First-principles data

1. LiPF6 (R-3): r²SCAN+rVV10 volume 10.2 Å³ per atom
2. BaRuZn3 (#221): r2SCAN volume 23.0 Å³ per atom
3. ZrAuGe2 (#129): r²SCAN+D3(BJ)+SOC volume 17.8 Å³ per atom
4. bixbyite-type samaria, spin-restricted: HSE06 volume 16.3 Å³ per atom; vs lab value: Sm2O3 (Ia-3): volume = 16.25 Å³/atom (diffraction)
5. Ag2C2N2TeS (#31): PET-MAD-S 1.6 (machine-learned potential) volume 23.0 Å³ per atom
6. K2Au2SeS5 (#5): HSE06 volume 29.8 Å³ per atom
7. Mg2Cd3S3Se2 (#44), [001] axis strained uniaxially by -1%: MACE-MPA-0 (machine-learned potential) volume 26.5 Å³ per atom
8. magnesium tetraboride (MgB4) (#62): HSE06 volume 8.8 Å³ per atom; vs lab value: volume = 9.04 Å³/atom (diffraction)
9. Sc3Cu4Si4 (#71): r2SCAN volume 14.9 Å³ per atom
10. Ca2ZnO3 (#36): r2SCAN volume 14.7 Å³ per atom
11. Mg4As2N (#139): PET-OMat-S (machine-learned potential) volume 17.3 Å³ per atom
12. Y2SnGe (#38), superlattice with 3/3 periodicity: HSE06 volume 25.0 Å³ per atom
13. Zr2TiNi3PdAs4 (#6): r2SCAN volume 16.0 Å³ per atom
14. TiAl5 (#12): r2SCAN volume 16.0 Å³ per atom
15. BaIr2GaSi (#129): r2SCAN volume 19.2 Å³ per atom
16. TaV3Pt4Al4 (#215): PBEsol volume 16.9 Å³ per atom
17. In2PAs (Pca21): PET-OMat-S (machine-learned potential) volume 25.5 Å³ per atom
18. Tl3Tb2SbSe6 (C2/m): r²SCAN+rVV10 volume 28.6 Å³ per atom
19. CsAcPtO3 (#12): r2SCAN volume 19.1 Å³ per atom
20. TiNbVW (#216), at p = 6 GPa: LDA volume 14.6 Å³ per atom
21. Cs2PtF5 (#123): r2SCAN volume 22.2 Å³ per atom
22. rosiaite-type lead metaantimonate: MACE-MPA-0 (machine-learned potential) volume 15.3 Å³ per atom; vs lab value: volume = 14.49 Å³/atom (diffraction)
23. brannerite-type thorium titanate: HSE06 volume 12.8 Å³ per atom; vs lab value: volume = 12.86 Å³/atom (diffraction)
24. SnSiSe3 (P21/c): r²SCAN+rVV10 volume 27.5 Å³ per atom
25. YTaF8 (Pm-3m): r²SCAN+rVV10 volume 12.1 Å³ per atom
26. Hf5Bi2N3 (#166): PBEsol volume 15.9 Å³ per atom
27. CaTl2Se2O8 (#166): SevenNet-0 (machine-learned potential) volume 17.9 Å³ per atom
28. MgCu5Al2 (#141): r2SCAN volume 12.9 Å³ per atom
29. Ag6GaAl (#148): r2SCAN volume 17.5 Å³ per atom
30. Zr2V2Ru (#139): r2SCAN volume 17.3 Å³ per atom
31. Ga2Si2O7 (#14): r²SCANh volume 10.9 Å³ per atom
32. 3R-WS2 (R3m): optPBE-vdW volume 18.9 Å³ per atom; vs lab value: volume = 17.74 Å³/atom (diffraction)